We ran r2SCANh on orthorhombic FI13Nb6 (Aea2, no. 41) and found that its calculated minimum direct band gap is 1.12 eV, its calculated E_gap with SO coupling is 1.12 eV and its crystal density is 4.98 g/cm³. We ran MS2 on trigonal Ba5Nb4O15 (P-3m1, no. 164) and found that its calculated minimum direct band gap is 3.04 eV. In experiments on Ba5Nb4O15 (P-3m1), the smallest direct gap is 3.9 eV (powder, diffuse reflectance). When orthorhombic O7UY3 (Cmcm, no. 63) is calculated with r2SCAN+U, the calculated minimum direct band gap is 2.37 eV and the calculated E_gap with SO coupling is 2.16 eV. We ran HSE06 on monoclinic BiSbTe3 (P2/m, no. 10) and found that its calculated minimum direct band gap is 0.63 eV. When perovskite samarium scandate (structure from r2SCAN relaxation) is calculated with HLE17 (remark: 4f levels left out), the calculated minimum direct band gap is 4.72 eV. Experimentally, SmScO3 (Pnma) has a band gap of 5.55 eV (film, ellipsometry). We ran HSE06 on triclinic FeLiO14P4V (P1, no. 1) and found that its calculated minimum direct band gap is 3.04 eV. We ran HSE06+D3 on monoclinic F7N2O2RbZn2 (C2/m, no. 12) and found that its calculated minimum direct band gap is 3.50 eV, its crystal density is 3.81 g/cm³ and its energy relative to competing phases is 31 meV/atom. When CdGaAlSe4 (I-4) is calculated with HSE06, the calculated minimum direct band gap is 2.60 eV, the crystal density is 4.74 g/cm³ and the energy relative to competing phases is 0 meV/atom. We ran GW (G₀W₀@r2SCAN) on SrIr2P2 (P3221) and found that its calculated minimum direct band gap is 0.48 eV, its VBM quasiparticle weight Z is 0.75 and its quasiparticle renormalization factor Z at the CBM is 0.75. We ran HSE06 on tetragonal Ag2GeHgSe4 (I-42m, no. 121) and found that its calculated minimum direct band gap is 0.51 eV, its calculated E_gap with SO coupling is 0.42 eV and its calculated spin-orbit-corrected direct band-gap energy is 0.42 eV. When monoclinic Na2S4O6·2H2O (C2, no. 5) is calculated with HSE06, the calculated minimum direct band gap is 4.94 eV. When CdAlBiTe (R3m) is calculated with B3LYP, the calculated minimum direct band gap is 0.56 eV, the crystal density is 5.63 g/cm³ and the energy relative to competing phases is 1 meV/atom. When sulvanite-type copper vanadium telluride is calculated with HSE06, the calculated minimum direct band gap is 1.34 eV. We ran HSE06 on monoclinic BF5Mn (C2/c, no. 15) and found that its calculated minimum direct band gap is 6.25 eV. We ran r2SCAN on rhombohedral N6Ti3W (R3, no. 146) and found that its calculated minimum direct band gap is 1.40 eV. When monoclinic ordered Ba0.2Sr0.8O (C2/m, no. 12) is calculated with HSE06, the calculated minimum direct band gap is 4.43 eV. We ran HSE06 on TcP2O7 (P21) and found that its calculated minimum direct band gap is 3.65 eV. When triclinic C28H46Ni (P-1, no. 2) is calculated with HSE06, the calculated minimum direct band gap is 4.25 eV. We ran HSE06 on BaCa(CO3)2 (P21/m) and found that its calculated minimum direct band gap is 6.76 eV and its calculated E_gap with SO coupling is 6.72 eV. When orthorhombic BaO7Te2Zn (Ama2, no. 40) is calculated with HSE06, the calculated minimum direct band gap is 3.59 eV, the calculated E_gap with SO coupling is 3.58 eV and the calculated spin-orbit-corrected direct band-gap energy is 3.60 eV. When orthorhombic InN5Zr3 (Pbam, no. 55) is calculated with r2SCAN, the calculated minimum direct band gap is 0.69 eV. We ran HSE06 on trigonal AgF6LiTc (P-31c, no. 163) and found that its calculated minimum direct band gap is 3.93 eV. When monoclinic C8H20AuF6N4P (C2/m, no. 12) is calculated with HSE06, the calculated minimum direct band gap is 4.78 eV, the calculated E_gap with SO coupling is 4.62 eV and the calculated spin-orbit-corrected direct band-gap energy is 4.73 eV. We ran HSE06 on monoclinic AgO8S2Y (P21/m, no. 11) and found that its calculated minimum direct band gap is 5.83 eV and its calculated E_gap with SO coupling is 5.01 eV.